Computed values

| Formula | Symmetry | Case | Theory | Remark | Result | experimental value |
|---|---|---|---|---|---|---|
| LaInO3 | P63/mmc | - | r2SCAN meta-GGA | - | V/N 15.7 Å³/atom | LaInO3 (Pnma): volume = 13.97 Å³/atom (295 K, diffraction) |
| monoclinic Ba$_2$Si$_3$O$_8$ | P2$_1$, No. 4 | $\mathrm{Al_{Si}}$ center, at (0.47, 0.53, 0.81), Wyckoff 2a | HSE06 hybrid DFT | - | (−/0) acceptor level above the valence band 1.20 eV; (−/0) acceptor level below the conduction band 5.09 eV | - |
| trigonal Sn$_6$CsTe$_8$ (11$\bar{2}$1) surface | P$\bar{3}$, No. 147 | - | r2SCAN+rVV10 | - | γ$_{surf}$ 0.31 J/m^2 | - |
| Ba5Bi6O18 | P1 | - | r2SCAN meta-GGA | - | shear modulus G 52 GPa; E 131 GPa | - |
| orthorhombic PtLi$_2$H$_2$ | Immm, No. 71 | - | r2SCAN meta-GGA | - | avg. Bader vol. (Li) 3.3 Å^3; avg. Bader vol. (Pt) 24.3 Å^3; avg. Bader vol. (H) 9.1 Å^3 | - |
| hexagonal Au$_2$Th | P6/mmm, No. 191 | - | r2SCAN meta-GGA | - | absorptive part of the interband relative permittivity at 0.5 eV 71; absorptive part of the interband relative permittivity at 0.75 eV 49; absorptive part of the interband relative permittivity at 1 eV 36; absorptive part of the interband relative permittivity at 1.25 eV 26; absorptive part of the interband relative permittivity at 1.5 eV 23; absorptive part of the interband relative permittivity at 2 eV 17 | - |
| FeAuF6 | R-3 | - | r2SCAN+U | - | effective mass of holes in the a–b plane 2.1 m0; hole effective mass along [001] 2.5 m0 | - |
| hexagonal ScS | P6$_3$/mmc, No. 194 | - | r2SCAN meta-GGA | - | distance between the nearest scandium and sulfur atoms 2.55 Å | - |
| monoclinic SrSiN$_2$ | P2$_1$/c, No. 14 | $\mathrm{La_{Sr}}$ center, at the defect's most favorable μ limit | r2SCAN with HSE06 band edges | further charges may be stable | formation energy ΔE$_f$ with the Fermi level at the center of the bandgap -0.02 eV | - |
| hexagonal In$_2$ZnS$_4$ | P$\bar{3}$m1, No. 164 | - | HSE06 + spin-orbit coupling | - | intrinsic S at T = 600 K (DOS scattering model) -813 μV/K; intrinsic S at T = 900 K (DOS scattering model) -548 μV/K | - |
| rhombohedral Zn$_2$Fr$_3$F$_8$ | R$\bar{3}$m, No. 166 | - | r2SCAN meta-GGA | - | V/N 21.6 Å³/atom | - |
| monoclinic BaKBP$_2$O$_8$ (110) surface | Cc, No. 9 | - | r2SCAN meta-GGA | may be polar | γ$_{surf}$ 0.78 J/m^2 | - |
| ScHf4Ti | Amm2 | - | HSE06 hybrid DFT | - | electronic DOS in a window of about ±0.2 eV centered on the Fermi energy 0.502 states/eV per atom | - |
| Fm-3m YSb(100) on P-62m NaO(10-10) | - | - | r2SCAN+rVV10 | - | shortest interatomic distance across the interface 2.12 Å; interface dipole potential 2.24 eV | - |
| cubic Zn$_3$Ni$_2$Si | Fd$\bar{3}$m, No. 227 | - | r2SCAN+DMFT at 600 K with a fixed double counting | - | share of the density of states projected onto magnetic ions at the poorer gap edge in dynamical mean-field theory (0 if there is no gap or a wide band sets it) 0.00 % | - |
| monoclinic ZnNi$_4$Mn | C2/m, No. 12 | - | r2SCAN meta-GGA | - | manganese 3d occupation number per atom 5.7; band center ε_3d − E$_F$ of occupied Mn states -2.68 eV; nickel 3d occupation number per atom 8.9; band center ε_3d − E$_F$ of occupied Ni states -1.89 eV; zinc 3d occupation number per atom 9.9; band center ε_3d − E$_F$ of occupied Zn states -7.44 eV | - |